Zn2AuSc (space group F-43m) was studied in r2SCAN, where its real permittivity ε′ at 633 nm equals -8.0 and its imaginary part of the dielectric constant at a wavelength of 633 nm equals 12. Within r2SCAN, pyrochlore dysprosium stannate (remark: 4f levels left out) is found to have an E_hull of 0.0 meV/atom, a density of 8.00 g/cm3 and a formation enthalpy with spin-orbit coupling of -2.858 eV/atom. In experiments on it, the formation enthalpy is -3072 kJ/mol (drop solution calorimetry with the oxides' enthalpies).